{"formula": "Mn3Co8Si5", "sg": "Pm-3m", "xc": "DFT (r2SCAN)", "shear modulus [GPa]": 128, "Young's modulus [GPa]": 326}
{"formula": "LaSc3Au2", "sg": "Pmc21", "xc": "DFT (r2SCAN)", "plasma frequency [eV]": 2.15, "rms Fermi velocity [×10⁵ m/s]": 2.25, "resistivity times mean free path [×10⁻¹⁶ Ω m²]": 26.1, "lowest plasma frequency [eV]": 1.53, "highest plasma frequency [eV]": 2.52, "resistivity times mean free path along best axis [×10⁻¹⁶ Ω m²]": 18.9}
{"formula": "Ti3NbFe4", "sg": "P4/mmm", "xc": "DFT (r2SCAN)", "colour CIELAB (L*)": 76, "colour CIELAB (a*)": 1, "colour CIELAB (b*)": 1, "colour CIELAB (C*)": 2}
{"formula": "CsLaMgTe3", "sg": "Cmcm", "xc": "r²SCAN+rVV10", "volume [Å³ per atom]": 39.8}
{"formula": "NaCa2IO6", "sg": "P21/c", "xc": "DFT (r2SCAN)", "quadrupole coupling size (Ca) [MHz]": 2.59, "highest NQR line (Ca) [MHz]": 0.516, "field gradient Vzz (I) [×10²¹ V/m²]": 0.70, "field gradient's asymmetry (I)": 0.62, "quadrupole coupling size (I) [MHz]": 11.7, "highest NQR line (I) [MHz]": 3.29}
{"formula": "Ba4SeS3", "sg": "Cmmm", "case": "missing selenium atom (V_{Se})", "xc": "r²SCAN+rVV10 with HSE06 band edges", "remark": "further charges may be stable", "transition level above valence band (+2/+1) [eV]": 1.60, "transition level below conduction band (+2/+1) [eV]": 1.39, "transition level above valence band (+1/0) [eV]": 2.91, "transition level below conduction band (+1/0) [eV]": 0.08}
{"formula": "YSc5Ni2", "sg": "Cmcm", "xc": "DFT (r2SCAN)", "field gradient Vzz (Y) [×10²¹ V/m²]": -1.80, "field gradient's asymmetry (Y)": 0.93, "field gradient Vzz (Ni) [×10²¹ V/m²]": -6.83, "field gradient's asymmetry (Ni)": 0.95, "quadrupole coupling size (Ni) [MHz]": 26.7, "highest NQR line (Ni) [MHz]": 15.3}
{"formula": "TiWCr", "sg": "I4mm", "xc": "r²SCAN + SOC", "orbital moments (spins along c, Ti) [μB]": -0.004, "orbital moments (spins along c, W) [μB]": -0.016, "orbital moments (spins along c, Cr) [μB]": 0.018, "orbital moments (spins along a, Ti) [μB]": -0.001, "orbital moments (spins along a, W) [μB]": -0.010, "orbital moments (spins along a, Cr) [μB]": 0.000}
{"formula": "Ta4W3Rh", "sg": "Pmmm", "xc": "DFT (r2SCAN)", "interband ε2 (0.5 eV)": 82, "interband ε2 (0.75 eV)": 54, "interband ε2 (1 eV)": 47, "interband ε2 (1.25 eV)": 44, "interband ε2 (1.5 eV)": 40, "interband ε2 (2 eV)": 27}
{"formula": "C20H16Cl2O4S2", "sg": "P-1", "xc": "r²SCAN+rVV10", "energy above hull [meV/atom]": 242, "cohesive energy [eV/atom]": 4.98, "density [g/cm³]": 1.68}
{"formula": "Mg6Al7", "sg": "R-3m", "xc": "DFT (r2SCAN)", "bulk modulus [GPa]": 61}
{"formula": "CaSbS2I", "sg": "C2/m", "xc": "r²SCAN+rVV10", "quadrupole coupling size (I) [MHz]": 209, "highest NQR line (I) [MHz]": 61.9}
{"formula": "Ba2ScO3F", "sg": "P4/nmm", "case": "on the lattice of Ba2YO3F", "xc": "DFT (r2SCAN)", "remark": "without LO-TO splitting", "highest zone-center phonon [cm⁻¹]": 596}
{"formula": "γ′-Ni3Al", "sg": "Pm-3m", "expt.": "formation enthalpy -162 kJ/mol, or -0.4198 eV/atom (solution calorimetry)", "xc": "DFT (r2SCAN)", "formation energy [eV per atom]": -0.42}
{"formula": "Co4RhIr", "sg": "F-43m", "xc": "DFT (r2SCAN)", "magnetic moment [μB per atom]": 1.61}
{"formula": "CuSbAsO6", "sg": "C2/c", "xc": "DFT (r2SCAN)", "electron mass (along a) [m_e]": 3.2, "electron mass (along b) [m_e]": 4.3, "electron mass (along c) [m_e]": 15}